Values from experiment

Measurements on Co2TiO4 (spinel, Fd-3m, Z = 8) yield a volume of the conventional unit cell of 602.5 Å³.

Measurements on PdPb2 (CuAl2 type, I4/mcm, 12 atoms per cell, X-ray diffraction) yield a volume of the conventional unit cell of 273.6 Å³.

Measurements on Cu2MnSb (Cu2MnAl type, Fm-3m, 16 atoms per cell) yield a volume of the conventional unit cell of 226.5 Å³.

Measurements on La3AlN (Pm-3m, Z = 1, X-ray powder diffraction) yield a volume of the conventional unit cell of 132.2 Å³.